DFT results

Ca3 Ga2 N4 (space group C2/c)
functional: r²SCAN+SOC
VB spin splitting: 0.00 meV
spin-splitting coefficient α$_{VB}$: 0.00 eV Å
spin-splitting energy ΔE (CB): 0.00 meV
k-linear conduction-band spin-splitting coefficient: 0.00 eV Å

Au2 Bi2 Sb1 (space group R-3m)
functional: r²SCAN+rVV10
remark: metallic, and in good metals electrons carry most of the heat
B/G ratio: 4.72
v$_{l}$: 2.93 km/s
transverse sound velocity: 1.19 km/s
mean sound speed: 1.35 km/s
θ$_{Debye}$: 136 K
minimum lattice thermal conductivity: 0.34 W/(m K)

Ta2NbN3 (space group P-6)
functional: DFT-r2SCAN
a-axis lattice constant: 5.215 Å
c-axis lattice parameter: 2.915 Å
ρ: 12.02 g/cc
average distance from each atom to its closest neighbor: 2.081 Å

Nb3 W5 (space group Im-3m)
functional: DFT-r2SCAN
PDOS(E$_{F}$) of niobium 4d orbitals per eV per atom of Nb: 0.32
PDOS(E$_{F}$) of tungsten 5d orbitals per eV per atom of W: 0.36

Cd3 Mg1 Te4 (space group Amm2)
functional: r²SCAN+rVV10
one-dimensional rms displacement of Mg atoms at 298 K: 0.147 Å
one-dimensional rms displacement of Cd atoms at 298 K: 0.157 Å
one-dimensional rms displacement of Te atoms at 298 K: 0.135 Å

Ge(100) [Fd-3m] covered by MgF$_{2}$(100) [P4$_{2}$/mnm]
functional: r²SCAN+rVV10 with HSE06 band edges
band offset VBM(film) − VBM(substrate): -6.69 eV
band offset CBM(film) − CBM(substrate): 2.27 eV

C2 Co1 Nb4 S4 (space group P2/m)
functional: DFT-r2SCAN
barycentre of the filled part of the S 3p band referenced to the Fermi energy: -4.23 eV

I222 Ag2BaSnSe4(010) grown on F-43m gallium arsenide (111)B
functional: r²SCAN+rVV10
work per unit area to separate the interface into two free surfaces: 1.06 J m-2
shortest distance across the interface: 2.37 Å
dipole potential step across the interface: 0.109 eV

Cu1 Fr1 S4 Sb2 (space group C2/c)
functional: r²SCAN+rVV10
closest Cu–S contact distance: 2.25 Å
closest Sb–S contact distance: 2.45 Å
closest Fr–S contact distance: 3.54 Å

YSH (space group P63/mmc), on the lattice of CeSH
functional: DFT-r2SCAN
wavenumber of the lowest-lying optical phonon at the Brillouin zone centre (negative if imaginary): 94.98 cm-1

CsEuAg2Te4 (space group P4mm)
functional: r²SCAN+rVV10
plasma frequency ω$_{p}$: 3.86 eV
root mean square (RMS) electron velocity on the Fermi surface: 6.42 ×10⁵ m/s
electrical resistivity times electron MFP: 33.6 ×10⁻¹⁶ Ω m²
minimum plasma energy ħω_p: 0.08 eV
largest principal plasma frequency: 4.72 eV
product of bulk resistivity and mean free path (ρ$_{0λ}$) along the optimal axis: 22.5 ×10⁻¹⁶ Ω m²

Ge1 In1 La2 (space group Amm2)
functional: DFT-r2SCAN
C11: 106 GPa
C12: 39.0 GPa
C13: 30.9 GPa
C22: 93.3 GPa
C23: 37.9 GPa
C33: 109 GPa

Ga4 Sn1 (space group C2/m)
functional: DFT-HSE06
remark: doubtful: it includes the strain energy of another functional's geometry
formation energy per atom: 0.10 eV per atom

NiAs-type TiSe, (11-20)-plane biaxial strain: -2%
functional: PET-MAD-S 1.6 (machine-learned potential)
mean atomic volume: 16.9 Å^3/atom
expt.: unstrained TiSe (P63/mmc): volume = 17.06 Å³/atom (diffraction)

Cu2 La3 Rh2 Si4 (space group Immm)
functional: DFT-r2SCAN
principal EFG component V$_{zz}$ at the Rh site: 12.6 ×10²¹ V/m²
electric field gradient asymmetry η at the rhodium nucleus: 0.17
principal EFG component V$_{zz}$ at the Cu site: -0.55 ×10²¹ V/m²
electric field gradient asymmetry η at the copper nucleus: 0.65
modulus of the copper nuclear quadrupole coupling e²Qq/h: 2.93 MHz
highest Cu NQR frequency: 1.56 MHz

Cl3 Mo1 N1 (space group P-1)
functional: r²SCAN+rVV10
m$_{dh}$*: 9.0 m_e
effective valence band density of states (300 K): 6.8e+20 cm^-3
VB1–VB2 splitting: 0.00 eV